1. ZnSi0.357Ge0.643As2 (I-42d), random alloy: hybrid DFT (HSE06) calculated band gap 1.36 eV
2. ZnCd5SeS3Te2 (Cm), (010) plane strained biaxially by -3%, remaining dimensions unchanged: hybrid DFT (HSE06) calculated band gap 1.62 eV
3. LiDyRhSb (F-43m): DFT (r2SCAN) (remark: 4f levels left out) calculated band gap 0.91 eV
4. Tl4Hg3S2 (C2/m): r2SCAN+rVV10 calculated band gap 0.00 eV
5. weissbergite (TlSbS2) (P-1), structure from r2SCAN with the rVV10 vdW correction: CAM-B3LYP calculated band gap 4.38 eV; vs observed: band gap = 1.54 eV (300 K, indirect, electroabsorption)
6. PdSe1.5S0.5 (Pbca), random alloy: hybrid DFT (HSE06) calculated band gap 0.74 eV
7. Pb3FeSeTe3 (R3m): DFT (r2SCAN) (remark: not the ground state; doubtful: the run may have ended in a false, metastable or unconverged electronic or spin state) calculated band gap 0.00 eV
8. CuNdOTe (P4/nmm): hybrid DFT (HSE06) (remark: 4f levels left out) calculated band gap 2.26 eV; vs observed: band gap = 2.26 eV (293 K, optical absorption edge)
9. LiPaBr5 (C2/c): hybrid DFT (HSE06) calculated band gap 3.27 eV
10. NbMnZn2O6 (P1): r2SCAN+U calculated band gap 1.28 eV
11. LaCaNaCl6 (P3): hybrid DFT (HSE06) calculated band gap 6.10 eV
12. C6H2Cl2O4 (P2_1/c), (001)-plane biaxial strain: +1%: HSE06+D3 calculated band gap 2.06 eV
13. ZnBa2O2F2 (I4/mmm): hybrid DFT (HSE06) calculated band gap 2.98 eV
14. La2SiCl2 (P-3m1): hybrid DFT (HSE06) calculated band gap 0.69 eV
15. YPSe3S (P-1): hybrid DFT (HSE06) calculated band gap 2.15 eV
16. Ca4N2ClI (P-6m2): GW (G₀W₀@r2SCAN) calculated band gap 3.81 eV